Q: What does r2SCAN+rVV10 with HSE06 band edges give for a film of La2SiO5(100) on Ca3VN3(100)?
A: The valence band offset (La2SiO5 relative to Ca3VN3) is -3.91 eV and the conduction band offset (La2SiO5 relative to Ca3VN3) is 0.421 eV.

Task: estimate the DFT (r2SCAN) result for MgB (space group Fmmm).
Answer: principal EFG component Vzz at the Mg site -0.39 ×10²¹ V/m², asymmetry parameter η of the Mg EFG tensor 0.32, magnitude of CQ(Mg) 1.90 MHz, Mg NQR frequency ν_NQR (highest line) 0.559 MHz, principal EFG component Vzz at the B site 1.68 ×10²¹ V/m² and asymmetry parameter η of the B EFG tensor 0.03

Q: What does DFT (r2SCAN) give for Cr3Ni12V (space group P4/mmm, no. 123)?
A: The magnetization is 0.51 T and the degree of spin polarisation at the Fermi energy is 87 %.

Q: What does DFT (r2SCAN) give for Mn2GaB2 (space group Cmmm)?
A: The largest spin magnetic moment in an atom-centered sphere is 2.81 μ_B.

Task: estimate the AFQMC result for CaZnSbH (space group P3m1).
Answer: E_coh 2.701 eV/atom

Task: estimate the r2SCAN+U result for I8Na2NpPb (space group P2/m, no. 10).
Answer: principal EFG component Vzz at the Na site 0.69 ×10²¹ V/m², asymmetry parameter η of the Na EFG tensor 0.13, magnitude of CQ(Na) 1.75 MHz, Na NQR frequency ν_NQR (highest line) 0.876 MHz, principal EFG component Vzz at the Pb site -27.3 ×10²¹ V/m² and asymmetry parameter η of the Pb EFG tensor 0.11

Q: What does DFT (r2SCAN) give for Ga3NO3 (space group P1, no. 1)?
A: The nearest-neighbour bond length d(Ga–N) is 1.80 Å and the nearest-neighbour bond length d(Ga–O) is 1.84 Å.

Task: estimate the r2SCAN+rVV10 result for Al2GeTe (space group I-42d, no. 122).
Answer: splitting of the top two valence bands 0.00 eV

Q: What does DFT (r2SCAN) give for MgRh5Zn6 (space group Immm, no. 71)?
A: The real part of the dielectric function at 633 nm is -5.3 and the Im(ε) at 633 nm is 20.

Q: What does DFT (r2SCAN) give for Ti12Sn3Bi (space group Pmmm)?
A: The Bader partial charge averaged over Ti sites is 0.58 e, the Bader partial charge averaged over Sn sites is -1.79 e and the Bader partial charge averaged over Bi sites is -1.64 e.

Task: estimate the DD-RSH-CAM result for Al2Se4Te (space group I4/m, no. 87).
Answer: calculated lowest direct band-gap energy E_dir 2.764 eV

Task: estimate the r2SCAN+rVV10 result for C6H4MoN6O8Zn2 (space group I-42m, no. 121).
Answer: phonon free energy Fph(50 K) 144 meV atom⁻¹, phonon free energy Fph(100 K) 142 meV atom⁻¹, phonon free energy Fph(200 K) 132 meV atom⁻¹, phonon free energy Fph(298 K) 118 meV atom⁻¹, phonon free energy Fph(600 K) 49 meV atom⁻¹ and phonon free energy Fph(1000 K) -87 meV atom⁻¹

Q: What does r2SCAN+rVV10 give for a NiSi2(110)/CsGeI3(11-20) stack (remark: this method failed a lab check: work of separation)?
A: The separation work is 0.24 J m-2.

Task: estimate the r2SCAN+rVV10 shifted to the HSE06 gap result for BK3P2 (space group C2/c, no. 15).
Answer: calculated E_onset − Eg 0.43 eV, optical absorption edge at 10 μm⁻¹ (direct transitions only) 2.96 eV, direct absorption coefficient at 589 nm 0.00 per μm and ideal solar conversion efficiency of a 0.5 micron thick PV cell without phonon-assisted absorption 5.8 %

Experimentally, PdSc (Pm-3m) has a formation enthalpy of -178 kJ/mol (by direct synthesis calorimetry).
Task: estimate the RPA@r2SCAN result for B2 PdSc (remark: doubtful: it includes the strain energy of another functional's geometry).
Answer: enthalpy of formation -0.92 eV/atom

Task: estimate the HSE06 + spin-orbit coupling result for the Ga0.5625In0.4375Sb–In0.75Ga0.25As0.25Sb0.75 heterointerface (substrate: Ga0.5625In0.4375Sb(001)).
Answer: conduction band offset (In0.75Ga0.25As0.25Sb0.75 relative to Ga0.5625In0.4375Sb) -0.223 eV, valence band offset (Ga0.5625In0.4375Sb relative to In0.75Ga0.25As0.25Sb0.75) 0.064 eV, calculated band gap Eg of Ga0.5625In0.4375Sb 0.236 eV and calculated band gap Eg of In0.75Ga0.25As0.25Sb0.75 0.078 eV